Calculated properties

| Formula | Space group | System | measured | Functional | Result |
|---|---|---|---|---|---|
| pyrite-type NiSe2 | Pa-3 | - | a = 5.96 Å (pyrite) | PBE | lattice constant a 5.940 Å |
| orthorhombic KNbO3 | - | 10 GPa | KNbO3 (distorted perovskite, Amm2) at ambient pressure: density 4.62 g/cm³; KNbO3 (perovskite, Amm2): a = 4.007 Å (on the paper's own axes) | HSE06 | lattice constant a 3.910 Å; lattice constant b 5.564 Å; lattice constant c 5.573 Å; density 4.931 g/cm³; mean distance to the nearest neighbour 2.064 Å; shortest distance from Nb to its first shell of neighbours 1.882 Å |
| MnFe2Co2 | Fmm2 | - | - | PBEsol | lattice constant a 2.762 Å; lattice constant b 3.964 Å; lattice constant c 19.82 Å; density 8.707 g/cm³; mean distance to the nearest neighbour 2.414 Å; shortest distance from Mn to its first shell of neighbours 2.415 Å |
| HfCoNiIn | F-43m | Pd replacing Ni, 1 out of 8 | - | r²SCAN | lattice constant a 6.281 Å; mean distance from the doped site to its 8 nearest neighbours 2.763 Å; change in volume per atom 1.119 % |
| KB6 | Pm-3m | - | a = 4.232 Å (CaB6 type, 300 K, X-ray diffraction) | rVV10 | lattice constant a 4.213 Å |
| Sr3Bi2S4Te2 | R-3m | - | - | r2SCAN+D3(BJ) | lattice constant a 4.258 Å; lattice constant c 61.83 Å; density 5.463 g/cm³; mean distance to the nearest neighbour 3.006 Å |
| MgNb2B6 | P6/mmm | - | - | r²SCAN | lattice constant a 5.329 Å; lattice constant c 3.354 Å; density 5.534 g/cm³; mean distance to the nearest neighbour 1.994 Å |
| Mn4FeRu3Ni4Ga4 | P-43m | uniaxial [111] strain of +1.5% | - | r²SCAN | lattice constant a 5.863 Å; density 9.004 g/cm³; mean distance to the nearest neighbour 2.507 Å; shortest distance from Ni to its first shell of neighbours 2.507 Å; longest distance from Ni to its first shell of neighbours 2.933 Å; mean transverse strain -0.333 % |
| NbPtS2TeSe | P1 | - | - | r2SCAN+D3(BJ) | lattice constant a 6.869 Å; lattice constant b 7.095 Å; lattice constant c 7.104 Å; density 7.054 g/cm³; mean distance to the nearest neighbour 2.464 Å |
| Cr2HfZrN4 | R3m | - | - | PBEsol | lattice constant a 3.099 Å; lattice constant c 28.98 Å |
| Mg2Cd5Te7 | R3m | - | - | HSE06 | lattice constant a 4.624 Å; lattice constant c 79.14 Å; density 5.113 g/cm³; mean distance to the nearest neighbour 2.823 Å |
| Ca2N | R-3m | - | a = 3.62 Å | r2SCAN0 | lattice constant a 3.593 Å; lattice constant c 19.386 Å |